DFT results

## TiSiC2 (P-4m2)
PET-MAD-S 1.6 (machine-learned potential) results
remark: without LO-TO splitting
ω_max(Γ): 751 cm-1

## rock-salt CaS (Fm-3m), +0.8% biaxial strain in the (111) plane
GGA-PBEsol results
remark: without LO-TO splitting
ω_max(Γ): 227 cm-1
experiment: unstrained CaS (Fm-3m): highest zone-centre phonon 229 cm⁻¹ (single crystal, infrared reflection)

## Al3S2 (R32)
SevenNet-l3i5 (machine-learned potential) results
remark: without LO-TO splitting
ω_max(Γ): 342 cm-1

## lithium hexafluorostannate (P-31m)
r2SCAN+rVV10 results
remark: without LO-TO splitting
ω_max(Γ): 578 cm-1

## In3BN4 (R-3m)
GGA-PBEsol results
remark: without LO-TO splitting
ω_max(Γ): 662 cm-1

## BaHgS2 (Pmc21)
r2SCAN+rVV10 results
remark: without LO-TO splitting
ω_max(Γ): 355 cm-1

## KSbSe2 (P2/c), -4.5% biaxial strain in the (100) plane, other dimensions held
GGA-PBE results
remark: without LO-TO splitting
ω_max(Γ): 211 cm-1

## hexagonal close-packed elemental ruthenium
GGA-PBEsol results
remark: without LO-TO splitting
ω_max(Γ): 266 cm-1